Computed values

Within PBEsol+DMFT, CuAl2-type Ta2Ni is found to have an electronic heat capacity coefficient γ of 7.839 mJ/(mol K²).
Ir3Pd intermetallic (space group Pmmn) (cell parameters taken from Co3Pd) was studied in PBEsol+DMFT, where its electronic heat capacity coefficient γ equals 11.376 mJ/(mol K²).
Within PBEsol+DMFT, TiCoGe (titanium cobalt germanide) (space group Pnma) is found to have an electronic heat capacity coefficient γ of 7.299 mJ/(mol K²).
Within PBEsol+DMFT, TiAuAl (space group I4mm) is found to have an electronic heat capacity coefficient γ of 4.476 mJ/(mol K²).
Experiment gives Cr (bcc, Im-3m) a Sommerfeld coefficient of 1.4 mJ/(mol K²). Within PBEsol+DMFT, delta-Cr is found to have an electronic heat capacity coefficient γ of 1.415 mJ/(mol K²).
SrCuBr4 (strontium copper bromide) (space group I4/mcm) was studied in PBEsol+DMFT, where its electronic heat capacity coefficient γ equals 11.202 mJ/(mol K²).
Within PBEsol+DMFT, Hf2VS2Se4 (space group P3m1) (cell parameters taken from Hf2TaS2Se4) is found to have an electronic heat capacity coefficient γ of 51.687 mJ/(mol K²).
Experimentally, MnGa4 (Im-3m) has a Sommerfeld coefficient of 9.15 mJ/(mol K²) (at low temperatures, by relaxation calorimetry, on several crystals glued together). Within PBEsol+DMFT, MnGa4 intermetallic (space group Im-3m) (P = 2 GPa) is found to have an electronic heat capacity coefficient γ of 18.320 mJ/(mol K²).
Within PBEsol+DMFT, Co2Ni2Ru3 intermetallic (space group Cm) is found to have an electronic heat capacity coefficient γ of 43.694 mJ/(mol K²).
Nb4V2CN5 (space group P3m1) was studied in PBEsol+DMFT, where its electronic heat capacity coefficient γ equals 10.63 mJ/(mol K²).
Within PBEsol+DMFT, MgRhCu2 intermetallic (space group I-4m2) (cell parameters taken from MgAgCu2) is found to have an electronic heat capacity coefficient γ of 5.788 mJ/(mol K²).
Within PBEsol+DMFT, V2InC (space group P63/mmc) is found to have an electronic heat capacity coefficient γ of 6.676 mJ/(mol K²).
tetragonal SrCuO2 (uniaxial strain ε = +3.6% along [110]) was studied in PBEsol+DMFT, where its electronic heat capacity coefficient γ equals 2.452 mJ/(mol K²).
Within PBEsol+DMFT, MnFeAl4 (space group P4/mmm) is found to have an electronic heat capacity coefficient γ of 32.592 mJ/(mol K²).
HfTi2AlN (hafnium titanium aluminum nitride) (space group Cmcm) was studied in PBEsol+DMFT, where its electronic heat capacity coefficient γ equals 6.675 mJ/(mol K²).
Within PBEsol+DMFT, Zr4Ir2Co (space group R-3m) is found to have an electronic heat capacity coefficient γ of 27.510 mJ/(mol K²).
Within PBEsol+DMFT, Sc4FeAl3 intermetallic (space group P4/mmm) ((001) biaxial strain, ε = +0.8%) is found to have an electronic heat capacity coefficient γ of 9.080 mJ/(mol K²).
A (101) film of Hf3Ru2Pd (about 12 Å thick ({310} on the underlying cubic axes), with Os for the outermost Ru) was studied in PBEsol+DMFT, where its electronic heat capacity coefficient γ equals 9.954 mJ/(mol K²).
Within PBEsol+DMFT, VPSe (space group Immm) is found to have an electronic heat capacity coefficient γ of 11.121 mJ/(mol K²).
IrPdO2 (iridium palladium oxide) (space group R-3m) was studied in PBEsol+DMFT (remark: doubtful: differences from other cells or methods may come from unequal k-meshes, smearings or other settings), where its electronic heat capacity coefficient γ equals 12.224 mJ/(mol K²).
Within PBEsol+DMFT, Au5NiAs (gold nickel arsenide) (space group P4/mmm) is found to have an electronic heat capacity coefficient γ of 15.365 mJ/(mol K²).
Within PBEsol+DMFT, Pd2CoSn (space group F-43m) is found to have an electronic heat capacity coefficient γ of 50.44 mJ/(mol K²).
Within PBEsol+DMFT, Ca2VO4 (calcium vanadium oxide) (space group I4/mmm) (cell parameters taken from Sr2VO4) is found to have an electronic heat capacity coefficient γ of 34.664 mJ/(mol K²).
Within PBEsol+DMFT, the (010) surface plane of Pt5Ni intermetallic (space group Cmmm) (film thickness 17.4 Å) is found to have an electronic heat capacity coefficient γ of 32.982 mJ/(mol K²).